{"formula": "monoclinic RaGd2Si3O10", "sg": "P2_1/m, No. 11", "xc": "r2SCAN", "2p-projected electron count per O site in the occupied bands": 5.1, "O 2p-band center vs. VBM (occupied states) [eV]": -2.28}
{"formula": "monoclinic InGa3As4", "sg": "Pm, No. 6", "xc": "PBEsol", "V/N [Å³/atom]": 24.0}
{"formula": "rhombohedral Ca3BiP", "sg": "R-3c, No. 167", "xc": "r2SCAN+rVV10", "formation energy [eV per atom]": -1.19}
{"formula": "γ-TeO2", "xc": "HSE06", "unit-cell parameter a [angstrom]": 4.479, "unit-cell parameter b [angstrom]": 4.931, "unit cell dimension c [angstrom]": 8.901, "ρ_calc [g/cm^3]": 5.393, "mean nearest-neighbour distance [angstrom]": 1.862, "shortest O–neighbor distance in the first coordination shell [angstrom]": 1.849, "experiment": "a = 4.343 Å (single crystal, 296 K, single-crystal X-ray diffraction, on the paper's own axes); TeO2 (α (paratellurite), P41212): density = 6 g/cm³ (single crystal)"}
{"formula": "orthorhombic Zr3NiIr2In2Al", "sg": "Amm2, No. 38", "xc": "r2SCAN", "CIELAB lightness": 78, "CIELAB a* (+ red, − green)": -1, "b* (CIELAB color)": 1, "CIELAB chroma": 2}
{"formula": "monoclinic YScHf2P4", "sg": "P2/m, No. 10", "case": "As replacing P (next to 3 Hf, 1 Sc and 2 Y), 1 in 16", "xc": "TM", "remark": "doubtful: it includes the strain energy of another functional's geometry", "ΔE_sub [eV]": 0.43}
{"formula": "trigonal Mg3Ni4Sn2", "sg": "P-3m1, No. 164", "xc": "r2SCAN", "electric field gradient V_zz at Sn [×10²¹ V/m²]": 4.07, "asymmetry parameter η of the Sn EFG tensor": 0.00}
{"formula": "rhombohedral (H3O)NO3", "sg": "R3, No. 146", "xc": "r2SCAN+rVV10", "formation energy [eV per atom]": -0.73}